DFT results

* Fe3AuAl4 (space group P4/mmm): r2SCAN magnetic moment on the gold atom -0.04 Bohr magnetons
* Cs3Rb2PuF9 (space group P-3m1): r2SCAN magnetic moment on the plutonium atom 3.50 Bohr magnetons
* full-Heusler Co2FeAl: r2SCAN magnetic moment on the cobalt atom 1.30 Bohr magnetons, magnetic moment on the iron atom 2.93 Bohr magnetons, magnetic moment on the aluminum atom -0.09 Bohr magnetons [experiment: CoFe0.5Al0.5 (Pm-3m): ordered moment = 1.28 μB (film, 10 nm, for Co, 300 K, XMCD sum rules), ordered moment = 2.68 μB (film, 10 nm, for Fe, 300 K, XMCD sum rules)]
* ordered RuBr1.5Cl1.5 (space group Pm): r2SCAN+rVV10 magnetic moment on the ruthenium atom 0.20 Bohr magnetons
* K2MnU2Se6 (space group C2/m): r2SCAN+rVV10 magnetic moment on the manganese atom 4.44 Bohr magnetons, magnetic moment on the uranium atom 2.07 Bohr magnetons
* Ba2Ni2Si (space group R-3m): r2SCAN+rVV10 magnetic moment on the barium atom 0.06 Bohr magnetons, magnetic moment on the nickel atom 0.08 Bohr magnetons
* Ba9In4H (space group I4/m): r2SCAN magnetic moment on the indium atom 0.06 Bohr magnetons
* gadolinium polonide (GdPo) (space group P-6m2): r2SCAN+rVV10 magnetic moment on the gadolinium atom 7.42 Bohr magnetons, magnetic moment on the polonium atom -0.06 Bohr magnetons
* Nb2CoP (space group P2_1/m): r2SCAN magnetic moment on the cobalt atom 0.57 Bohr magnetons
* Cs4K2CuSi2O8 (space group P4_2/mnm): r2SCAN magnetic moment on the copper atom 0.61 Bohr magnetons
* BaPuCl6 (space group R-3): r2SCAN+rVV10 magnetic moment on the plutonium atom 3.85 Bohr magnetons
* K2Cu(SeO4)2 (space group P-1): r2SCAN+U magnetic moment on the copper atom 0.71 Bohr magnetons
* Pd3SbO8 (space group R-3m): r2SCAN magnetic moment on the palladium atom 0.15 Bohr magnetons
* ScCoNiSi2 (space group I-4m2): r2SCAN magnetic moment on the scandium atom 0.06 Bohr magnetons, magnetic moment on the cobalt atom 0.90 Bohr magnetons, magnetic moment on the nickel atom 0.25 Bohr magnetons
* MnPaNpO6 (space group C2/c): r2SCAN+U magnetic moment on the manganese atom 4.24 Bohr magnetons, magnetic moment on the protactinium atom 0.04 Bohr magnetons, magnetic moment on the neptunium atom 1.82 Bohr magnetons
* Na2AuO2 (space group I4/mmm): r2SCAN magnetic moment on the gold atom 0.23 Bohr magnetons, magnetic moment on the oxygen atom 0.33 Bohr magnetons
* Fr2LiCeBr6 (space group Fm-3m): r2SCAN+U magnetic moment on the cerium atom 1.00 Bohr magnetons
* PaFeCoH6 (space group P-6m2): r2SCAN magnetic moment on the protactinium atom -0.59 Bohr magnetons, magnetic moment on the iron atom 1.71 Bohr magnetons, magnetic moment on the cobalt atom 0.33 Bohr magnetons
* NiFe2I6Br2 (space group P-3): r2SCAN+U+rVV10 magnetic moment on the nickel atom -1.47 Bohr magnetons, magnetic moment on the iron atom 3.74 Bohr magnetons, magnetic moment on the iodine atom 0.08 Bohr magnetons, magnetic moment on the bromine atom 0.17 Bohr magnetons
* Sr2ZnSbO6 (space group P2_1/c): r2SCAN magnetic moment on the zinc atom 0.09 Bohr magnetons
* YbTiSbO6 (space group P312): r2SCAN magnetic moment on the ytterbium atom 0.94 Bohr magnetons
* C12H12Br4CuN2 (space group P-1): r2SCAN+rVV10 magnetic moment on the nitrogen atom 0.05 Bohr magnetons, magnetic moment on the copper atom 0.54 Bohr magnetons
* PuCl2F2 (space group Cmmm): r2SCAN+rVV10 magnetic moment on the plutonium atom 3.42 Bohr magnetons, magnetic moment on the chlorine atom -0.04 Bohr magnetons, magnetic moment on the fluorine atom -0.04 Bohr magnetons
* Zr4AuInC2 (space group P-6m2): r2SCAN magnetic moment on the gold atom 0.05 Bohr magnetons
* WNiPd4 (space group C2/c): r2SCAN magnetic moment on the nickel atom 0.39 Bohr magnetons
* Y2MoO5 (space group Pnma): r2SCAN+U magnetic moment on the molybdenum atom 1.19 Bohr magnetons
* CuMg31O32 (space group Pm-3m): r2SCAN magnetic moment on the copper atom 0.69 Bohr magnetons
* K2PuF7 (space group C2/c): r2SCAN+U magnetic moment on the plutonium atom 2.74 Bohr magnetons
* NiIr3 (space group I4/mmm): r2SCAN magnetic moment on the nickel atom 0.73 Bohr magnetons
* C18H20CoN4O6 (space group P-1): r2SCAN+rVV10 magnetic moment on the cobalt atom 2.59 Bohr magnetons
* La4RuPd (space group C2/c): r2SCAN magnetic moment on the ruthenium atom 0.05 Bohr magnetons
* FeCo2 (space group C2/m): r2SCAN magnetic moment on the iron atom 2.97 Bohr magnetons